DFT results

1. orthorhombic GaLa₂Ca (Cmcm, No. 63): DFT-r2SCAN Ca 3d partial density of states at the Fermi level per eV per Ca atom 0.43, La 5d partial density of states at the Fermi level per eV per La atom 0.94, La 4f partial density of states at the Fermi level per eV per La atom 0.099, Ga 4s partial density of states at the Fermi level per eV per Ga atom 0.029, Ga 4p partial density of states at the Fermi level per eV per Ga atom 0.51
2. monoclinic C₆H₁₈Cl₂O₆P₂Pd (Cc, No. 9): r²SCAN+rVV10 nearest-neighbour H–C distance 1.09 Å, nearest-neighbour C–O distance 1.45 Å, nearest-neighbour P–O distance 1.58 Å, nearest-neighbour Pd–P distance 2.22 Å, nearest-neighbour Pd–Cl distance 2.36 Å
3. orthorhombic Ru₂Si₃, Hᵢ defect: DFT-HSE06 (+/0) level relative to the valence band maximum 1.09 eV, (+/0) level's depth below the conduction band minimum 0.00 eV
4. tetragonal AuPt₄Pd (P4/mmm, No. 123): DFT-r2SCAN (remark: metallic, and in good metals electrons carry most of the heat) Pugh's ductility index (B/G) 4.65, vl 3.92 km/s, transverse sound velocity 1.60 km/s, mean sound velocity vm 1.82 km/s, Debye temperature 216 K, minimal lattice thermal conductivity (k_min) 0.64 W/(m·K)
5. Fe2SnSi3 (I4mm): DFT-PBEsol near-Fermi-level density of states (DOS, window half-width ≈ 0.4 eV) 0.497 states/eV per atom, spin polarization around the Fermi energy 14.67 %, isotropic shear modulus μ (Hill approximation) 93.53 GPa, aggregate Young's modulus Y (VRH) 234.8 GPa, max. Γ phonon freq. (computed cell) 476.6 cm-1, largest local spin magnetic moment μ_spin 0.146 μB
6. orthorhombic NH₄Al(CO₃)(OH)₂ (Pnma, No. 62), electrons: HSE06 + spin-orbit coupling Seebeck coefficient S at T = 600 K and doping concentration 1e+18 cm⁻³ -532 μV/K, Seebeck coefficient S at T = 600 K and doping concentration 1e+19 cm⁻³ -336 μV/K, Seebeck coefficient S at T = 600 K and doping concentration 1e+20 cm⁻³ -159 μV/K, Seebeck coefficient S at T = 600 K and doping concentration 1e+21 cm⁻³ -56 μV/K
7. Sr2CdZnO2S2 (P3m1): DFT-r2SCAN nearest-neighbour Zn–O distance 1.88 Å, nearest-neighbour Cd–O distance 2.12 Å, nearest-neighbour Sr–O distance 2.41 Å, nearest-neighbour Zn–S distance 2.44 Å, nearest-neighbour Cd–S distance 2.55 Å
8. wurtzite-stannite ZnCu₂GeS₄ (Pmn2₁, No. 31), electrons: r²SCAN + spin-orbit coupling (remark: The undoped crystal's own electrons and holes change the coefficient by 10 μV/K or more up to 10¹⁸ per cm³ at 900 K, and the second set's often at heavier doping and lower temperature too. Those values hang on the gap, and on giving electrons and holes the same relaxation time. r2SCAN usually makes a gap too narrow. HSE06 gives these bands a gap of 1.77 eV) Seebeck coefficient S at T = 900 K and doping concentration 1e+18 cm⁻³ -492 μV/K, Seebeck coefficient S at T = 900 K and doping concentration 1e+19 cm⁻³ -326 μV/K, Seebeck coefficient S at T = 900 K and doping concentration 1e+20 cm⁻³ -191 μV/K, Seebeck coefficient S at T = 900 K and doping concentration 1e+21 cm⁻³ -107 μV/K
9. cubic Co₄NbSc (F4̄3m, No. 216), +1% biaxial strain in the (110) plane: PET-OMat-S (machine-learned potential) lowest Γ-point phonon frequency excluding acoustic modes (imaginary reported as negative) 102.7 cm-1
10. spinel Sn₃N₄: optB88-vdW ΔEf 0.1 eV per atom
11. hexagonal RhEr₂Si₃ (P6₃/mmc, No. 194), V_{Si}⁰ defect, Si-rich: DFT-r2SCAN formation energy of the unrelaxed defect 2.72 eV, change in total magnetization ΔM (4f moments not counted) 0.0 μB
12. C15 Ni₂Ca (Fd3̄m, No. 227): DFT-r2SCAN plasma frequency 3.24 eV, RMS Fermi velocity 2.88 ×10⁵ m/s, ρλ 14.9 ×10⁻¹⁶ Ω m², current spin polarization 10 %
13. a-SiO₂ with a Cu₃Be metal gate: r²SCAN with HSE06 band edges (remark: a learned potential made the glass; doubtful) Schottky barrier to the valence band 5.168 eV
14. CaAuSn (Pnma): DFT-r2SCAN volume per atom 24 Å³ per atom; vs experiment: volume = 23.54 Å³/atom (diffraction)
15. monoclinic GaIn₅Ag₂Rb₂Cs₂Te₁₂ (C2/c, No. 15): DFT-r2SCAN net magnetization 0.0 Bohr magnetons per atom
16. rhombohedral PtNi₂Sr (R3̄m, No. 166): DFT-r2SCAN calculated energy gap including spin-orbit interaction 0.00 eV
17. BiRhSe (P213), As on Se's site: r²SCAN with HSE06 band edges (0/−) level relative to the valence band maximum 0.00 eV, (0/−) level's depth below the conduction band minimum 0.70 eV
18. NaSr2AlP3 (C2/m): DFT-r2SCAN m*h,b 0.29 m_e, hole effective mass along a 0.52 m_e
19. rutile SnO2 (P42/mnm): Kwant, on bands from HSE06 with spin-orbit coupling peak forward tunneling current density -5.7 log₁₀ of A/cm², area-specific tunnel resistance at V = 0 3.97 log₁₀ of Ω cm², tunneling current density at 0.3 V reverse bias -3 log₁₀ of A/cm²
20. (110)-oriented monoclinic Ta₂O₅ surface (C2/m, No. 12): DFT-r2SCAN surface ionization potential (IP) 6.8 eV
21. trigonal ZnPt₂CaSi₂ (P3̄m1, No. 164): DFT-r2SCAN volume per atom 18 Å³ per atom
22. RbPrSe2 (R-3m), at 300 K: r²SCAN+rVV10 phonon thermal conductivity (κph) 3.2 W/(m·K), lattice thermal conductivity without isotope scattering 3.2 W/(m·K), polycrystalline lattice thermal conductivity (100 nm grain size) 2.5 W/(m·K), lattice heat diffusivity 2.6 mm²/s, constant-volume heat capacity 1.23 MJ/(m³ K), heat-capacity-weighted relative anharmonic linewidth (% of phonon frequency) 1.3
23. tetragonal HfCo₂Si₂ (I4/mmm, No. 139), +1% biaxial strain in the (110) plane: DFT-PBEsol volume per atom 13 Å³ per atom
24. monoclinic Mg₂NiSe₂O₆Cl₂ (C2/m, No. 12): r²SCAN+U nearest-neighbour Se–O distance 1.69 Å, nearest-neighbour Ni–O distance 2.02 Å, nearest-neighbour Mg–O distance 2.05 Å, nearest-neighbour Mg–Cl distance 2.47 Å
25. monoclinic Sr₂P₆O₁₇ (P2₁, No. 4), V_{O} defect, site 2a at 0.46 0.52 0.56, in the growth that favours it most: r²SCAN with HSE06 band edges (remark: further charges may be stable) midgap formation energy 1.11 eV
26. orthorhombic SnAu₅La₆ (Cmmm, No. 65): DFT-r2SCAN ε2^inter(0.5 eV) 92, ε2^inter(0.75 eV) 49, ε2^inter(1 eV) 35, ε2^inter(1.25 eV) 25, ε2^inter(1.5 eV) 22, ε2^inter(2 eV) 14
27. hexagonal IrCaO₃ (P6₃22, No. 182): DFT-r2SCAN principal component of the electric field gradient at the calcium site -0.68 ×10²¹ V/m², Ca quadrupolar asymmetry parameter ηQ 0.00, magnitude of the Ca quadrupole coupling constant 0.667 MHz, highest nuclear quadrupole resonance frequency of calcium 0.143 MHz, principal component of the electric field gradient at the oxygen site -10.6 ×10²¹ V/m², O quadrupolar asymmetry parameter ηQ 0.07
28. KAg3S2 (Fd-3m): DFT-HSE06 ε∞ 5.07, real part of the refractive index 2.25, n_max − n_min 0.000, below-bandgap Fresnel reflectance 0.148, electronic polarizability 19.3 Å³ per formula unit
29. tetragonal Mn₅P₃ (I4/mcm, No. 140): MACE-MPA-0 (machine-learned potential) (remark: without LO-TO splitting) highest Γ-point phonon frequency 397 cm-1
30. tetragonal Pt₅CrP (P4/mmm, No. 123), spins up-up-down: DFT (LDA) near-Fermi-level density of states (DOS, window half-width ≈ 0.4 eV) 0.788 states/eV per atom, spin polarization around the Fermi energy 21.16 %, largest local spin magnetic moment μ_spin 2.824 μB, magnetic energy difference ΔE vs. the FM-start calculation 84.63 meV per Cr atom
31. stannite Cu2MnSnS4 (I-42m), at 300 K: DFT-r2SCAN intragrain lattice thermal conductivity along a for a grain size of 100 nm 3.2 W/(m·K), grain-interior phonon thermal conductivity parallel to b at 100 nm grain size 3.2 W/(m·K), phonon thermal conductivity in the c direction inside one 100 nm grain 2.8 W/(m·K)
32. Ti2Au2AlGa (P-4m2): HSEsol+SOC Debye characteristic temperature from elastic data 339.0 K